Calculated properties

tetragonal PbTlRbF₄ (I4mm, No. 107) by r²SCAN => ab-plane effective electron mass 0.52 m_0, m_e* along c 3.8 m_0
rhombohedral Au₃Rb₂CsSb₂ (R-3m, No. 166) by r2SCAN+rVV10 => bulk elastic modulus 22 GPa
Ta6S (C2/c) by r²SCAN => nearest-neighbour Ta–S distance 2.45 Å, closest Ta–Ta contact distance 2.64 Å
monoclinic ErLiP₄O₁₂ (C2/c, No. 15), at a temperature of 300 K by r²SCAN => frequency at which the normalised accumulated lattice thermal conductivity reaches 50% 53 1/cm, frequency at which the normalised accumulated lattice thermal conductivity reaches 90% 210 1/cm
triclinic Ca₄P₆O₁₉ (P-1, No. 2), C_O, Wyckoff position 2i (0.39, 0.73, 0.72) by HSE06 => (2+/+) charge transition level above the VBM 2.32 eV, (2+/+) charge transition level below the CBM 5.11 eV, (+/0) charge transition level above the VBM 2.94 eV, donor ionization energy (+/0) 4.49 eV, acceptor ionization energy (0/-) 2.95 eV, (0/-) charge transition level below the CBM 4.48 eV
MnP-type ZrTe (Pnma, No. 62) by HSE12s => electronic density of states near the Fermi level (within about 0.2 eV) 0.312 states/eV per atom
AgMgIn2Te4 (Fmm2) by r2SCAN+rVV10 => single-crystal elastic constant C44 18.6 GPa, single-crystal elastic constant C55 14.5 GPa, single-crystal elastic constant C66 10.1 GPa
tetragonal scheelite VBiO₄ (I4₁/a, No. 88) by r2SCANh => cell volume per atom 12.6 Å³/atom [measured: VBiO4 (Pbcn): volume = 13.46 Å³/atom (diffraction)]
triclinic C₁₂H₉ClMnN₈ (P-1, No. 2) by r2SCAN+rVV10 => zz component of the Mn electric-field-gradient tensor in its principal axis system -2.12 ×10²¹ V/m², Mn-site field-gradient asymmetry parameter 0.74, modulus of the manganese nuclear quadrupole coupling e²Qq/h 16.9 MHz, highest-frequency Mn NQR line 4.67 MHz, zz component of the Cl electric-field-gradient tensor in its principal axis system 35.3 ×10²¹ V/m², Cl-site field-gradient asymmetry parameter 0.13
Zn4MnSe4S (Imm2) by r²SCAN => average second-order on-site IFC of Zn atoms 100 N/m, average second-order on-site IFC of Mn atoms 108 N/m, average second-order on-site IFC of Se atoms 138 N/m, average second-order on-site IFC of S atoms 134 N/m
rhombohedral VTiS₃ (R-3, No. 148) by r²SCAN => magnetic moment per atom 0.00 μB per atom
orthorhombic In₄Pt₂LaSr (Amm2, No. 38) by r²SCAN => CIE L* 78, CIELAB a* -2, color parameter b* -2, C* (CIELAB color) 3
monoclinic Ba₆P₃S (P2₁/c, No. 14) by r2SCAN+rVV10 => nearest-neighbour Ba–S distance 3.06 Å, nearest-neighbour Ba–P distance 3.08 Å
rock-salt TiC, under uniaxial strain of -1% in the [111] direction by MEAM (force field) => strain energy 1.120 meV per atom, tension-positive uniaxial stress -3.321 GPa
tetragonal Al₅P₂AsSb₂ (I-4m2, No. 119) by PET-MAD-S 1.6 (machine-learned potential) => minimum optical phonon frequency ω_min at the Γ point (imaginary modes negative) 57.80 1/cm
C20H28Cu3N4O16 (P-1) by r2SCAN+rVV10 => magnetic polarization J 0.018 T
ZnIn2ZrN4 (I-4), on the lattice of ZnSc2ZrN4 by HSE06 => computed direct gap E_g,dir 2.970 eV
triclinic C₁₈H₁₈AuN₆NaO₂S₆ (P-1, No. 2) by r2SCAN+rVV10 => single-crystal elastic constant C45 0.6 GPa, single-crystal elastic constant C46 -0.6 GPa, single-crystal elastic constant C56 -1.5 GPa
Sb2Te3 (Pnma), temperature: 600, bands: hse06, carriers: electrons, doping: 19 by strained cells' levels (r2SCAN, without spin-orbit coupling) => conduction-band deformation potential 2.3 eV
hexagonal InNbTi (P6₃/mmc, No. 194) by r²SCAN => unscreened free-carrier plasma energy ħω_p 3.01 eV, minimum unscreened ħω_p over polarizations 2.64 eV, lowest plasmon frequency 16.61 eV, solar-weighted absorptance of an optically thick sample 43 %, visible light transmission (VLT) through a 10 nm film 19 %, energy width ΔE of the hyperbolic window 0.00 eV
cubic ZnCd₃S₄ (P-43m, No. 215) by DD-r2SCANH with spin-orbit coupling => computed energy gap 2.86 eV
AuSn₄ (010) on top of monoclinic ZrO₂ (11-1) by r2SCAN+rVV10 (remark: this method failed a lab check: work of separation) => work of separation 0.57 J/m^2
hexagonal Al₃CuLiNiZr₃ (P-62c, No. 190) by PBEsol+DMFT => computed energy gap 0.00 eV
B2 IrAl (Pm-3m) by PBEsol => cell volume per atom 13.4 Å³/atom